Pt8NiAu in P4/m | MACE-MPA-0 (machine-learned potential) | enthalpy of formation: 0.01 eV per atom
C10H10O7 in P-1, No. 2 | r2SCAN+rVV10 | enthalpy of formation: -0.59 eV per atom
Zr3C2N in P-3m1, No. 164 | HSE (remark: doubtful: it includes the strain energy of another functional's geometry) | enthalpy of formation: -1.35 eV per atom
CuNbS3 in R-3, No. 148 | LDA | enthalpy of formation: -0.78 eV per atom
NaUI4Br2 in C2, No. 5 | r2SCAN+U | enthalpy of formation: -1.18 eV per atom
NbVAu in Cm, No. 8 | r²SCAN | enthalpy of formation: -0.09 eV per atom
MgAl2SiAs4 in Pmc21, No. 26 | r²SCAN | enthalpy of formation: -0.52 eV per atom
Hf4Al2CN in P-3m1 | r²SCAN | enthalpy of formation: -0.98 eV per atom
smithsonite (ZnCO3) in R-3c | rev-vdW-DF2 | enthalpy of formation: -1.52 eV per atom [lab value: formation enthalpy -194.2 kcal/mol, or -1.684 eV/atom (precipitated)]
Sr(OH)Cl·4H2O in P-1 | r2SCAN+rVV10 | enthalpy of formation: -1.42 eV per atom
Pt2Al in Pmma, No. 51 | r²SCAN | enthalpy of formation: -0.91 eV per atom [lab value: formation enthalpy -264 kJ/mol (quoted from the de Boer 1988 and Pretorius 1991 compilations)]
VNi6Pt5 in Immm, No. 71 | r²SCAN | enthalpy of formation: -0.19 eV per atom
ScPuSe2 in R-3m, No. 166 | r²SCAN | enthalpy of formation: -1.89 eV per atom
KAgCO3 (silver potassium carbonate) in Ibca, No. 73 | r²SCAN | enthalpy of formation: -1.42 eV per atom
Y3PAs2 in I4/mmm, No. 139 | PET-OMAD-S (machine-learned potential) | enthalpy of formation: -1.62 eV per atom
CrB-type LaGa in Cmcm, No. 63 | HSE (remark: doubtful: it includes the strain energy of another functional's geometry) | enthalpy of formation: -0.70 eV per atom
Cd2Zn2SeTe3 in P3m1, No. 156 | GGA-PBEsol | enthalpy of formation: -0.39 eV per atom
CoNi2Si6 in Cmcm, No. 63 | GGA-PBEsol | enthalpy of formation: -0.53 eV per atom
HgS in Pmmn | r2SCAN+rVV10 | enthalpy of formation: -0.12 eV per atom [lab value: HgS (phase not stated): formation enthalpy -58.16 kJ/mol (298 K)]
InSi6 in P-3m1 | r²SCAN | enthalpy of formation: 0.01 eV per atom
calcite-type vanadium(III) borate | GGA-PBEsol | enthalpy of formation: -2.37 eV per atom
Cu2ZnGeSe4 in I-4 | optB88-vdW | enthalpy of formation: -0.36 eV per atom
Zr3Sn in Cmcm, No. 63 | r²SCAN | enthalpy of formation: -0.40 eV per atom
TlHgInF2 in P21/m, No. 11 | r2SCAN+rVV10 | enthalpy of formation: -1.47 eV per atom